Within r²SCAN, monoclinic LiAcUO5 (C2/c) is found to have an average Bader volume per Li atom of 3.2 Å^3, an average Bader volume per Ac atom of 22.8 Å^3, an average Bader volume per U atom of 14.1 Å^3 and an average Bader volume per O atom of 16.0 Å^3.
Within HSE, ScNb3O6 (R32) is found to have an E_f of -2.8 eV per atom.
rhombohedral MnSi(BO3)2 (R-3) was studied in r2SCAN + SOC, where its magnetic anisotropy energy density equals 0.019 MJ/m³.
Within GGA-PBEsol, tetragonal LiZnPO4 (I-4) is found to have a bulk elastic modulus of 67 GPa.
Within r2SCAN+rVV10, non-crystalline As27Ge27S26Se20 (remark: a learned potential made the glass; its conductivities tend to be high) is found to have a Cahill-Pohl minimum thermal conductivity at room temperature of 0.36 W/mK, a κ_min (Cahill-Pohl, high-T limit) of 0.37 W/mK, a longitudinal sound velocity of 2.80 km s⁻¹ and a transverse sound velocity of 1.56 km s⁻¹.
Within r²SCAN, Ta3S2 (Aem2) (at 600 K) (remark: metallic, and in good metals electrons carry most of the heat; the lattice part leaves out scattering by electrons, so may be too high) is found to have a lattice component of thermal conductivity (κl) of 6.2 W/mK, a κ_lat without phonon-isotope scattering of 6.2 W/mK, a lattice contribution to the thermal conductivity with 100 nm grains of 3.9 W/mK, a phononic thermal diffusivity of 2.8 mm²/s, a volumetric heat capacity at constant volume of 2.20 MJ/(m³ K) and an anharmonic linewidth/frequency (heat-capacity-weighted, %) of 0.75.
Within r²SCAN, Y6Co2Pd (Immm) is found to have an average Bader charge of Y of 1.10 e, an average Bader charge of Co of -2.02 e and an average Bader charge of Pd of -2.57 e.
tetragonal ZrRu2Zn (P4/mmm) was studied in SevenNet-0 (machine-learned potential), where its elastic stiffness c44 equals 23.33 GPa, its Poisson's ratio (Voigt–Reuss–Hill average) equals 0.404, its longitudinal sound velocity vl (polycrystalline) equals 4.604 km s⁻¹, its transverse acoustic velocity vT in polycrystalline form equals 1.851 km s⁻¹ and its Debye temperature from elastic constants equals 248.2 K.
Within PET-OMAD-S (machine-learned potential), orthorhombic ZrGe2 (Fddd) is found to have a lowest q = 0 optical phonon frequency ν_opt (minus sign if imaginary) of 91.99 1/cm.
Within HSE, Ge on Al's site in wurtzite AlN (P63mc) is found to have a (+1/−1) level relative to the valence band maximum of 4.77 eV and a (+1/−1) level's depth below the conduction band minimum of 0.83 eV.
Within r2SCAN with HSE06 band edges, Mg on the Hg site in rhombohedral Mg4HgS5 (R3m) (in the growth that favours it most) (remark: Its formation energy is below zero at every Fermi level, so either the crystal takes up this defect in bulk, or a competing phase that would limit it isn't listed) is found to have a defect formation energy at mid-gap of -0.15 eV.
Within r2SCAN+rVV10 with HSE06 band edges, a native Br interstitial in monoclinic NaBr·2H2O (P21/c) (in the growth that favours it most) is found to have a defect formation energy at the valence band maximum (q = +1) of 0.55 eV, a defect formation energy at the valence band maximum (q = 0) of 2.37 eV and a defect formation energy at the valence band maximum (q = -1) of 4.47 eV.
Within r²SCAN, monoclinic BiTi2TaO8 (C2/m) is found to have an average Bader volume per Bi atom of 17.1 Å^3, an average Bader volume per Ti atom of 7.7 Å^3, an average Bader volume per Ta atom of 9.0 Å^3 and an average Bader volume per O atom of 14.0 Å^3.
hexagonal WAl5 (P6322) was studied in r²SCAN, where its ε1 at 633 nm equals 19 and its ε2 at 633 nm equals 29.
Within r²SCAN, orthorhombic CuHg2InS4 (Pmn21) is found to have a cutoff MFP giving half of the total lattice thermal conductivity at room temperature by the BTE with the r2SCAN meta-GGA of 14.0 nm and a four-phonon scattering rate of heat-carrying phonons normalized to their total rate at room temperature (Boltzmann equation, r2SCAN functional) of 31.9 %.
Within r²SCAN, tetragonal MoMn3Pt12 (P4/mmm) is found to have a net magnetization of 0.9 μB/atom.
Within r2SCAN + SOC, hole transport in rhombohedral Cu3ScS3 (R-3) (remark: The undoped crystal's own electrons and holes change the coefficient by 10 μV/K or more up to 10¹⁸ per cm³ at 900 K, and the second set's often at heavier doping and lower temperature too. Those values hang on the gap, and on giving electrons and holes the same relaxation time. r2SCAN usually makes a gap too narrow. HSE06 gives these bands a gap of 1.95 eV) is found to have a S at carrier concentration 1e+18 cm⁻³ and T = 300 K of 536 uV/K, a S at carrier concentration 1e+19 cm⁻³ and T = 300 K of 341 uV/K, a S at carrier concentration 1e+20 cm⁻³ and T = 300 K of 171 uV/K and a S at carrier concentration 1e+21 cm⁻³ and T = 300 K of 72 uV/K.
tetragonal AgSn2 (I4/mcm) was studied in r²SCAN, where its main component Vzz of the EFG tensor at Ag equals -2.02 ×10²¹ V/m², its silver electric field gradient (EFG) asymmetry parameter equals 0.00, its main component Vzz of the EFG tensor at Sn equals 3.58 ×10²¹ V/m² and its tin electric field gradient (EFG) asymmetry parameter equals 0.21.
Measurements on CuSO4 (Pnma) find a cohesive energy of 2385.2 kJ/mol (298.15 K, atomisation enthalpy at 298 K). chalcocyanite (CuSO4) was studied in r²SCAN, where its atomization energy per atom equals 4.25 eV per atom.
Within r2SCAN + SOC, rhombohedral HfTi2MnCo8 (R3m) is found to have a magnetic anisotropy energy density of 0.47 MJ/m³, a magneto-crystalline anisotropy energy E_MCA of 0.049 meV per magnetic atom, an anisotropy field Ba of 1.2 T, a magnetic hardness parameter √(K/(μ₀M_s²)) of 0.75, an upper limit of the energy product of 204 kJ/m³ and a spin magnetization of 1.01 T.
Experiment gives NaAsS2 (P21/c) a band gap of 2.23 eV. monoclinic NaAsS2 (P21/c) (on the r2SCAN structure) was studied in G0W0@r2SCAN, plus r2SCAN's shift by spin-orbit coupling, where its calculated energy band gap equals 2.5 eV.
Within r²SCAN, SrCuZn2 (R3m) is found to have a 3d orbital population per Cu atom (occupied states) of 9.8, a normalized first moment of the occupied Cu 3d projected density of states about EF of -3.14 eV, a 3d orbital population per Zn atom (occupied states) of 10 and a normalized first moment of the occupied Zn 3d projected density of states about EF of -7.45 eV.
A neutral O vacancy in cubic Li3VO4 (P-43m) (O-rich) was studied in r2SCAN+rVV10, where its defect formation enthalpy ΔHf equals 5.8 eV.
Within r2SCAN+rVV10, GaSe(0001) (P63/mmc) grown on BiOBr(001) (P4/nmm) is found to have a work of separation (WoS) of 0.195 J m-2, a shortest interfacial contact distance of 3.63 Å and an interface dipole potential step ΔV of -0.0838 eV.